{"formula": "Ag2CuTaS4", "sg": "P-42m, no. 111", "xc": "r²SCAN", "density [g/cm³]": 4.82, "energy above competing phases [meV/atom]": -6, "cohesive energy [eV/atom]": 4.31}
{"formula": "BaRh2H7", "sg": "Cmmm, no. 65", "xc": "r²SCAN", "density [g/cm³]": 6.20, "energy above competing phases [meV/atom]": 14, "cohesive energy [eV/atom]": 3.29, "states at Fermi level [per eV per atom]": 0.08}
{"formula": "Pt3In2Ga", "sg": "P6/mmm", "xc": "r²SCAN+rVV10", "density [g/cm³]": 12.54, "energy above competing phases [meV/atom]": 107, "cohesive energy [eV/atom]": 4.98, "states at Fermi level [per eV per atom]": 0.21}
{"formula": "KNa2Cu3As2", "sg": "R-3m, no. 166", "xc": "r²SCAN", "density [g/cm³]": 4.29, "energy above competing phases [meV/atom]": -29, "cohesive energy [eV/atom]": 2.97}
{"formula": "Zn2CoMoO6", "sg": "R3, no. 146", "xc": "r²SCAN+U", "density [g/cm³]": 5.92, "energy above competing phases [meV/atom]": 69}
{"formula": "CsFeO2", "sg": "Fd-3m", "xc": "r²SCAN+U+rVV10", "density [g/cm³]": 4.77, "energy above competing phases [meV/atom]": 29}
{"formula": "LiAgBi", "sg": "P-6m2, no. 187", "xc": "GGA-PBEsol", "density [g/cm³]": 8.01, "states at Fermi level [per eV per atom]": 0.19}
{"formula": "LiPd2Pb", "sg": "Fm-3m, no. 225", "xc": "r²SCAN", "density [g/cm³]": 10.66, "energy above competing phases [meV/atom]": 7, "cohesive energy [eV/atom]": 3.58, "states at Fermi level [per eV per atom]": 0.40}
{"formula": "KAg3S2", "sg": "C2/m, no. 12", "xc": "r²SCAN", "density [g/cm³]": 5.30, "energy above competing phases [meV/atom]": 20, "cohesive energy [eV/atom]": 3.05}
{"formula": "MoCrP", "sg": "Pnma", "xc": "r²SCAN", "density [g/cm³]": 7.64, "energy above competing phases [meV/atom]": 52, "cohesive energy [eV/atom]": 4.59, "states at Fermi level [per eV per atom]": 0.68}
{"formula": "FeNiPd2", "sg": "I4/mmm, no. 139", "xc": "r²SCAN", "density [g/cm³]": 10.23, "energy above competing phases [meV/atom]": 56, "cohesive energy [eV/atom]": 4.47, "states at Fermi level [per eV per atom]": 1.03}
{"formula": "U2O3(AsO4)(PO4)", "sg": "I-4m2, no. 119", "xc": "r²SCAN", "density [g/cm³]": 4.35, "cohesive energy [eV/atom]": 5.80}
{"formula": "rorisite (CaFCl)", "sg": "P4/nmm", "xc": "GGA-PBEsol", "density [g/cm³]": 3.144, "mean distance to the nearest neighbour [Å]": 2.531, "lattice constant a [Å]": 3.845, "lattice constant c [Å]": 6.756, "mean distance from the Ca site to its 4 nearest neighbours [Å]": 2.333, "lab value": "a = 3.89, c = 6.81 Å (X-ray diffraction)"}
{"formula": "Hf5CuSb3", "sg": "P63/mcm, no. 193", "xc": "r²SCAN+rVV10", "density [g/cm³]": 12.29, "energy above competing phases [meV/atom]": -28, "cohesive energy [eV/atom]": 5.68, "states at Fermi level [per eV per atom]": 0.41}
{"formula": "MgV2O5", "sg": "Cmcm, no. 63", "xc": "r²SCAN+rVV10", "density [g/cm³]": 3.43, "energy above competing phases [meV/atom]": 54, "cohesive energy [eV/atom]": 6.00}
{"formula": "LaZn2Al2", "sg": "I4/mmm", "xc": "r²SCAN", "density [g/cm³]": 5.44, "cohesive energy [eV/atom]": 3.32, "states at Fermi level [per eV per atom]": 0.30}
{"formula": "BaThTeO6", "sg": "P-6c2", "xc": "r²SCAN", "density [g/cm³]": 6.12, "energy above competing phases [meV/atom]": 150, "cohesive energy [eV/atom]": 5.58}
{"formula": "Cs3LiF4", "sg": "Pm-3m, no. 221", "xc": "GGA-PBEsol", "density [g/cm³]": 4.168, "mean distance to the nearest neighbour [Å]": 2.884, "lattice constant a [Å]": 5.768, "mean distance from Li to its 6 nearest neighbours [Å]": 2.884, "mean distance from Cs to its 6 nearest neighbours [Å]": 2.884}
{"formula": "Zr3Ga", "sg": "Pnma, no. 62", "xc": "GGA-PBE", "density [g/cm³]": 6.57, "energy above competing phases [meV/atom]": 89, "cohesive energy [eV/atom]": 5.57, "states at Fermi level [per eV per atom]": 1.22}
{"formula": "Ti7Rh9", "sg": "Cmm2, no. 35", "xc": "r²SCAN", "density [g/cm³]": 8.95, "cohesive energy [eV/atom]": 5.87, "states at Fermi level [per eV per atom]": 0.77}
{"formula": "LaGeI", "sg": "P-3m1, no. 164", "xc": "DFT-LDA", "density [g/cm³]": 6.17, "states at Fermi level [per eV per atom]": 0.40}
{"formula": "LaRe2Ni9", "sg": "R-3m, no. 166", "case": "spin polarisation off", "xc": "r²SCAN", "density [g/cm³]": 11.37, "cohesive energy [eV/atom]": 5.07, "states at Fermi level [per eV per atom]": 0.995}
{"formula": "Rb3NCl6", "sg": "Immm, no. 71", "xc": "r²SCAN", "density [g/cm³]": 2.41, "cohesive energy [eV/atom]": 2.87}
{"formula": "Pt3HgGa2", "sg": "P6/mmm, no. 191", "xc": "r²SCAN", "density [g/cm³]": 14.01, "cohesive energy [eV/atom]": 4.37, "states at Fermi level [per eV per atom]": 0.289}